When niobium oxytribromide (NbOBr3) (space group P-42_1m, #113) is calculated with the Bethe-Salpeter equation (on r²SCAN's bands), the BSE binding energy of the lowest singlet exciton is 0.942 eV, the energy offset ΔE of the lowest optically bright exciton from the lowest singlet state is 291 meV, the total oscillator strength density of the lowest-lying bright exciton is 0.68 per nm³, the oscillator strength of the first bright exciton along its strongest polarization direction is 1.0 per nm³ and the singlet–triplet energy gap ΔE_ST is 375.4 meV.
When La1 Se2 Tl1 (space group R-3m, #166) is calculated with r²SCAN+rVV10, the volumetric mass density is 6.57 g cm⁻³, the decomposition energy (negative if stable) is -4 meV per atom and the cohesive energy (E_coh) is 4.64 eV/atom.
We ran r²SCAN on ThCr2Si2-type LaCo2Si2 (space group I4/mmm) and found that its formation enthalpy is -0.65 eV/atom.
We ran r²SCAN on SrMgZnN2 (space group P3m1) and found that its electronic dielectric permittivity ε_el (r2SCAN meta-GGA) is 6.21.
When a neutral Ti vacancy (next to 2 C and 4 N) in Hf3Ti3C2N4 (space group Cm) (36-atom cell) is calculated with PBEsol, the density of states within about 0.4 eV of the Fermi energy is 0.239 states/eV per atom.
As measured, V2O5 (Pmmn) has a volume of 12.65 Å³/atom (diffraction). We ran r²SCAN on vanadium pentoxide (V2O5) (space group I2_13, #199) and found that its average volume per atom is 29.0 Å^3/atom.
We ran r²SCAN on Bi1 Pt1 Zr1 (space group F-43m, #216) and found that its volumetric mass density is 11.66 g cm⁻³, its decomposition energy (negative if stable) is 179 meV per atom, its cohesive energy (E_coh) is 5.18 eV/atom and its N(E_F) is 1.21 per eV per atom.
When ordered K0.75Na0.25F (space group Pm-3m, #221) is calculated with HSE06, the calculated direct band gap is 7.86 eV.
We ran PBEsol on ordered Ga0.5Al0.5Sb0.25As0.75 (space group P-4m2, #115) (remark: doubtful) and found that its total (electronic + ionic) dielectric constant is 15.5.
When Be12 Mo1 (I4/mmm) is measured, the density is 3.027 g/cm³ (X-ray density). When Be12 Mo1 (space group I4/mmm, #139) is calculated with r²SCAN, the volumetric mass density is 3.11 g cm⁻³, the cohesive energy (E_coh) is 4.07 eV/atom and the N(E_F) is 0.12 per eV per atom.
We ran PBEsol on ordered Sc0.5In0.5N (space group Pmmn, #59) and found that its ⟨ε_∞⟩ is 9.285 and its n_avg (long-wavelength limit, mean over directions) is 3.047.
We ran r²SCAN, for the best-conducting or the mean polarisation on Ga1 Mg1 Pd2 (space group Fm-3m, #225) and found that its first plasmon energy E_p (best-conducting or mean polarisation) is 13.03 eV.
When NaNO3 (R-3c) is measured, the volume is 12.69 Å³/atom (diffraction). When calcite-type sodium nitrate is calculated with PBEsol, the average volume per atom is 12.4 Å^3/atom.
When Co3 V1 (space group Pm-3m, #221) is calculated with PBE, the volumetric mass density is 8.73 g cm⁻³, the decomposition energy (negative if stable) is -90 meV per atom, the cohesive energy (E_coh) is 5.29 eV/atom and the N(E_F) is 0.77 per eV per atom.
We ran r²SCAN+rVV10 on Bi1 Cl4 Sb1 (space group I4, #79) and found that its volumetric mass density is 4.64 g cm⁻³, its decomposition energy (negative if stable) is 143 meV per atom and its cohesive energy (E_coh) is 2.68 eV/atom.
When ordered Zr0.5Ti0.5N (space group P-6m2, #187) (lattice fixed to that of ZrMoN2) is calculated with PBEsol, the bulk resistivity at room temperature is 23.1 μΩ cm.
When TiRe2B (space group Cmcm) is calculated with r²SCAN, the average volume per atom is 12.7 Å^3/atom.
When manganese oxyhydroxide (MnO(OH)) (space group Cm, #8) is calculated with PBEsol, the largest site-resolved magnetic moment is 3.02 μB, the saturation magnetic polarisation J_s is 0.00 T and the E(lowest non-FM order) − E(FM) is -119 meV per magnetic atom.
Experimentally, unstrained Al (Fm-3m) has a resistivity of 2.65 μΩ cm (bulk metal). We ran PBEsol on aluminum (Al) (space group Fm-3m, #225) (biaxially strained by +1.5% in the (001) plane, cell otherwise fixed) and found that its bulk resistivity at room temperature is 2.6 μΩ cm.
When spinel Lu2MnS4 (double counting: following, kelvin: 600) is calculated with PBEsol+DMFT at 600 K, paramagnetic, the calculated paramagnetic-phase band gap from dynamical mean-field theory is 2.2 eV, the largest persistent on-site moment along one axis in the paramagnetic DMFT solution is 4.8 μB and the largest instantaneous local magnetic moment along one axis from DMFT is 4.80 μB.
When bulk C (diamond) is measured, the smallest direct gap is 7.3 eV (E0' transition). We ran r²SCAN+D4 on a (101)-oriented body-centered tetragonal carbon surface (slab thickness 4.3 Å, H-passivated) and found that its calculated E_g^dir is 4.312 eV.
When Cr2 Fe1 O6 (space group P4_2/mnm, #136) is calculated with r²SCAN+U, the calculated band gap is 0.00 eV.
When Au1 Cs2 Ge4 Rb1 (space group Pmmn, #59) is calculated with r²SCAN+rVV10, the formation enthalpy is -0.32 eV/atom.
When Mo3 N4 Ta1 (space group P-6m2, #187) is calculated with MACE-MPA-0 (machine-learned potential), the elastic constant C44 is 160.7 GPa, the isotropic Poisson ratio (VRH) is 0.300, the aggregate compressional wave velocity V_P is 7.733 km s⁻¹, the polycrystalline shear wave velocity is 4.137 km s⁻¹ and the θ_D^el is 632.5 K.